r2SCAN+rVV10 gives AgOsOCl4 (P-1) an energy above hull of 0.0 meV/atom, a cohesive energy of 3.64 eV/atom, a states at Fermi level of 0.50 per eV per atom, an unenhanced Sommerfeld coefficient of 8.19 mJ/(mol K²), a density of 4.95 g/cm³ and a formation energy with spin-orbit coupling of -0.805 eV/atom. PBEsol+DMFT predicts that TaNiCo4 (F-43m) (in the TaIrCo4 lattice) has an electronic heat capacity coefficient γ of 70.92 mJ/(mol K²). DFT-r2SCAN predicts that silver metavanadate (AgVO3) (R-3) has a vibrational entropy (50 K) of 12.5 J/(mol K), a vibrational entropy (100 K) of 36.0 J/(mol K), a vibrational entropy (200 K) of 79.0 J/(mol K), a vibrational entropy (298 K) of 114.5 J/(mol K), a vibrational entropy (600 K) of 189.5 J/(mol K) and a vibrational entropy (1000 K) of 250.5 J/(mol K). r2SCAN+U predicts that Sr6NiRu2O12 (C2/m) has an isochoric heat capacity (50 K) of 82 J/(mol K), an isochoric heat capacity (100 K) of 214 J/(mol K), an isochoric heat capacity (200 K) of 363 J/(mol K), an isochoric heat capacity (298 K) of 430 J/(mol K), an isochoric heat capacity (600 K) of 496 J/(mol K) and an isochoric heat capacity (1000 K) of 512 J/(mol K). DFT-r2SCAN gives CrB-type HfNi a vibrational entropy (50 K) of 8.0 J/(mol K), a vibrational entropy (100 K) of 26.0 J/(mol K), a vibrational entropy (200 K) of 54.2 J/(mol K), a vibrational entropy (298 K) of 72.8 J/(mol K), a vibrational entropy (600 K) of 106.8 J/(mol K) and a vibrational entropy (1000 K) of 132.2 J/(mol K). r2SCAN+rVV10 gives TaS4At (P-1) an energy above hull of 46 meV/atom, a states at Fermi level of 0.03 per eV per atom, an unenhanced Sommerfeld coefficient of 0.48 mJ/(mol K²), a density of 5.49 g/cm³ and a formation energy with spin-orbit coupling of -0.584 eV/atom. DFT-r2SCAN gives Rh4Zn3Ga (I4/mmm) an energy above hull of 0.0 meV/atom, a cohesive energy of 4.19 eV/atom, a states at Fermi level of 0.37 per eV per atom, an unenhanced Sommerfeld coefficient of 7.04 mJ/(mol K²) and a density of 10.56 g/cm³. DFT-r2SCAN gives La6Al3S14 (P3) an energy above hull of 42 meV/atom, a cohesive energy of 5.35 eV/atom, a states at Fermi level of 0.39 per eV per atom, an unenhanced Sommerfeld coefficient of 21.2 mJ/(mol K²) and a density of 4.19 g/cm³. DFT-r2SCAN predicts that SrNiPdSb2 (P4/nmm) has an energy above hull of 31 meV/atom, a cohesive energy of 3.81 eV/atom, a states at Fermi level of 0.52 per eV per atom, an unenhanced Sommerfeld coefficient of 6.10 mJ/(mol K²), a density of 7.41 g/cm³ and a formation energy with spin-orbit coupling of -0.674 eV/atom. DFT-r2SCAN gives Chevrel-phase Mo3S4 a volume at 300 K of 19.66 Å³/atom, a density at 300 K of 5.02 g/cm³ and a heat capacity at constant pressure at 300 K of 162.4 J/(mol K). When it is measured, the volume is 18.99 Å³/atom (diffraction) and the density is 5.2 g/cm³ (X-ray density from lattice parameters). DFT-r2SCAN predicts that TiPt12Ga3 (P4/mmm) has an energy above hull of 5 meV/atom, a cohesive energy of 5.68 eV/atom, a states at Fermi level of 0.60 per eV per atom, an unenhanced Sommerfeld coefficient of 22.7 mJ/(mol K²), a density of 18.02 g/cm³ and a formation energy with spin-orbit coupling of -0.571 eV/atom. PBEsol+DMFT gives TiRu2Pt (P4/mmm) an electronic heat capacity coefficient γ of 11.988 mJ/(mol K²).